Calculated properties

- Co₂La₂O₇ [I4̄]: r2SCAN+U calculated energy gap 0.20 eV
- ZnAs₂ (zinc diarsenide) [I4₁22]: r2SCAN+rVV10 calculated energy gap 0.72 eV; vs observed: ZnAs2 (monoclinic, P21/c): band gap = 1.05 eV (exciton optical spectroscopy)
- Bi₂GeO₅ [Cmc2₁]: PBE0-1/3 calculated energy gap 5.07 eV; vs observed: Bi2GeO5 (orthorhombic, Cmc21): optical gap = 3.35 eV (powder, nanostructure, from absorption edge near 370 nm, nanosheet microflowers, UV-vis diffuse reflectance)
- K3SbSe3S [R3c]: r2SCAN+rVV10 calculated energy gap 1.92 eV